DFT results

DFT-PBEsol run on AlB2-type MgB₂ in P6/mmm, +1.6% [0001] uniaxial strain finished: density of states within about 0.2 eV of the Fermi energy = 0.234 states/eV per atom, mean carrier speed at the Fermi energy = 8.394 10⁵ m/s, direction-averaged ωp = 7.064 eV, Drude plasma frequency for light polarized in the basal plane = 7.300 eV, Drude plasma frequency for light polarized along c = 6.566 eV, direction-averaged resistivity scaling figure of merit (ρ0λ) = 9.032 10⁻¹⁶ Ω m² [lab value: MgB2 (P6/mmm): plasma energy = 6.3 eV (roughly, along c, from the spectral weight below 1.7 eV, at room temperature, by ellipsometry and reflectivity, on a single crystal); unstrained MgB2 (P6/mmm): plasma energy = 6.3 eV (in the basal plane, 295 K, ellipsometry and reflectivity)]
DFT-r2SCAN run on MgGa2SiN4 in Pmn21 finished: electron density-of-states effective mass = 0.28 mₑ, electron effective mass in the lightest direction = 0.27 mₑ, heaviest principal electron mass = 0.29 mₑ, vertical energy gap from the conduction band edge to the next band up = 2.14 eV, hole density-of-states effective mass = 1.24 mₑ, smallest principal effective mass of holes = 0.96 mₑ
DFT-HSE06 run on GeO₂ in Cmmm finished: mean atomic volume = 10.1 Å^3/atom [lab value: GeO2 (P42/mnm): volume = 9.26 Å³/atom (diffraction)]
DFT-r2SCAN run on Er₃Cu₄Ge₄ in Immm (remark: 4f moments left out) finished: net spin moment = 0.00 Bohr magnetons per atom